First-principles data

Measurements on BaNb2O6 (C2221) find a band gap of 3.84 eV (powder, diffuse reflectance). With HSE06, we obtain for BaNb$_{2}$O$_{6}$ (barium metaniobate) in R3m, No. 160 a calculated electronic band gap of 3.5 eV.

Calculations on beryllium at the boron position neighboring a hydrogen interstitial defect in cubic boron nitride with HSE06 yield a defect magnetic moment μ in the q = 0 state of 0 Bohr magnetons and a defect magnetic moment μ in the q = -2 state of 0 Bohr magnetons.

Calculations on Ta$_{3}$Be$_{2}$ in P4/mbm, No. 127 with r2SCAN (remark: metallic, and in good metals electrons carry most of the heat) yield a v$_{l}$ of 5.13 km/s, a S-wave velocity V$_{S}$ of 2.94 km/s, an average speed of sound of 3.27 km/s, a T$_{Debye}$ of 403 K and a κ$_{L}$,min of 1.1 W/m·K.

With r2SCAN+rVV10, we obtain for the hexagonal LaCu$_{2}$(10$\bar{1}$1)/cubic YIr$_{2}$(100) interface a work of interfacial separation of 3.06 J m-2, a minimum interfacial distance of 2.46 Å and a CPD of -1.49 eV.